Computed values

r2SCAN+rVV10 predicts that BaLaAuSeS2 (Cmcm) has a Ba 5p orbital occupancy per atom of 6.0, a barycentre of the filled part of the Ba 5p band referenced to the valence band edge E_v of -12.68 eV, a La 5d orbital occupancy per atom of 1.9, a La 4f orbital occupancy per atom of 0.2, a barycentre of the filled part of the La 4f band referenced to the valence band edge E_v of -1.31 eV and an Au 5d orbital occupancy per atom of 9.7.
DFT-r2SCAN gives orthorhombic ZnNi3Y4 (No. 25) a magnetic moment per atom of 0.0 μB/atom.
DFT-r2SCAN predicts that monoclinic Pt2NiLa4 (No. 12) has an elastic constant C44 of 13.2 GPa, an elastic constant C55 of 13.2 GPa, an elastic constant C66 of 16.0 GPa, an elastic constant C15 of 3.5 GPa, an elastic constant C25 of -3.7 GPa and an elastic constant C35 of 2.1 GPa.
DFT-PBEsol gives monoclinic Cu7Rh3 (No. 8) a mean bond length between the Rh site and its 12 nearest neighbours of 2.607 angstrom.
PBEsol + spin-orbit coupling gives orthorhombic CuPt2Sr2 (No. 71) a ρ_a(300 K) of 18 micro-ohm cm, a b-axis resistivity at room temperature of 12 micro-ohm cm and an electrical resistivity along the c axis at room temperature of 24 micro-ohm cm.
DFT-r2SCAN gives V_Ga× in triclinic GaInB2As4 (No. 1) (32-atom supercell, referenced to the pure elements) a defect formation enthalpy ΔH_f of 2.4 eV.
r2SCAN+rVV10 predicts that orthorhombic RuB2(001) on top of tetragonal NbAs(001) has a shortest nearest-neighbor distance across the interface of 2.29 angstrom.
DFT-r2SCAN gives yttrium zirconate pyrochlore (+2.4% axial strain in the [001] direction) a mean atomic volume of 13 Å3/atom.
DFT-HSE06 gives tetragonal Pb2Cr (No. 139) (remark: not the ground state; doubtful: it relaxed to a cell whose proportions differ from the given one's by over 8%) a magnetic moment per atom of 1.5 μB/atom.
r2SCAN+rVV10 gives monoclinic Sn4SbSe7 (No. 8) (element: Sn) a range of ¹¹⁹Sn Mössbauer isomer shifts across sites of 1.74 mm/s and a ΔE_Q(¹¹⁹Sn) of 0.86 mm/s.
PBEsol+DMFT predicts that orthorhombic PdSbAs (No. 31) (+1.6% equibiaxial strain in (001)) has a max. long-lived d moment (PM state) of 0.021 μB, a maximum instantaneous local moment of a d shell of 0.820 μB and a quasiparticle mass enhancement factor m*/m_b of 1.012.
DFT-HSE06 gives Ba2GeO2S2 (P21/m) an electronic dielectric constant of 3.88, a n of 1.97, a birefringence Δn of 0.070, a R (below E_g) of 0.106 and an electronic part of the polarisability (α_el) of 18.4 Å³ per formula unit.
DFT-HSE06 predicts that H_i in chalcopyrite magnesium silicon phosphide (No. 122) has a (−/+) transition level above the valence band of 1.59 eV and a (−/+) transition level below the conduction band of 0.41 eV.
r2SCAN+rVV10 gives orthorhombic Al2SrSe2S2 (No. 66) a shortest Al–S bond length of 2.25 angstrom, a shortest Al–Se bond length of 2.40 angstrom and a shortest Sr–S bond length of 3.18 angstrom.
DFT-r2SCAN gives tetragonal Ga3Rh (No. 136) an unscreened plasma energy of the conduction electrons of 1.86 eV, a smallest principal value of unscreened ħω_p of 1.58 eV, a lowest-energy plasmon of 14.11 eV, a solar absorptance of an opaque sample of 49 %, a luminous transmittance T_lum for a 10 nm thin film of 17 % and a hyperbolic window width of 0.00 eV.
DFT-r2SCAN gives hexagonal ReHfSi (No. 189) an electric field gradient (EFG) V_zz at hafnium nuclei of 13.4 ×10²¹ V/m², an EFG asymmetry (Hf) of 0.49, a size of the Hf NMR quadrupolar coupling C_Q of 1096 MHz, a frequency of the uppermost Hf NQR line of 229 MHz, an electric field gradient (EFG) V_zz at rhenium nuclei of 18.8 ×10²¹ V/m² and an EFG asymmetry (Re) of 0.05.
r2SCAN+rVV10 gives hexagonal LiMnO4·3H2O (No. 186) a G-modulus of 17.0 GPa, a modulus of elasticity of 42.5 GPa, a transverse contraction ratio of 0.25, a volumetric mass density of 2.28 g/cm³, an inverse volume compressibility of 27.1 GPa and a universal anisotropy of 0.41. Measurements on LiMnO4·3H2O (P63mc) find a density of 2.06 g/cm³ (hexagonal, 298 K).
DFT-r2SCAN gives orthorhombic IrFe5 (No. 65) (under 5 GPa) a magnetic moment per atom of 2.4 μB/atom.
DFT-r2SCAN gives hexagonal ZnSc3O (No. 176) a G-modulus of 54.1 GPa, a modulus of elasticity of 136 GPa, a transverse contraction ratio of 0.26, a volumetric mass density of 4.30 g/cm³, an inverse volume compressibility of 94.3 GPa and a universal anisotropy of 0.52.
r2SCAN+rVV10 gives triclinic RbSb2Po4 (No. 2) a mean atomic volume of 38 Å3/atom.
r2SCAN+rVV10 gives GeAs2 (Pbam) a hole effective mass along the a axis of 0.30 m0, a m_h* along c of 0.79 m0 and a hole mass along the b-axis of 1.0 m0.
DFT-PBEsol predicts that antiperovskite ZnMn3N has a density of electronic states g(E) within roughly 0.2 eV on either side of the Fermi level of 0.779 states/eV per atom, a spin polarisation near the Fermi level of -16.04 % and a largest single-site spin moment (m_max) of 1.191 μB. Measurements on it find an ordered moment of 0.617 μB (cubic, for Mn, 4.2 K, Mn I site).
DFT-HSE06 predicts that O on P's site in chalcopyrite ZnGeP2 (I-42d) has a (0/+) donor level above the valence band of 0.92 eV, a (0/+) donor level below the conduction band of 0.97 eV, a (−/0) acceptor level above the valence band of 0.95 eV and a (−/0) acceptor level below the conduction band of 0.94 eV.
r2SCAN+rVV10 gives tetragonal Pb2SeTe (No. 129) a calculated minimum direct energy gap of 0.656 eV. In experiments on PbSe0.5Te0.5 (alloy, Fm-3m), the band gap is 0.3 eV (300 K, optical gap).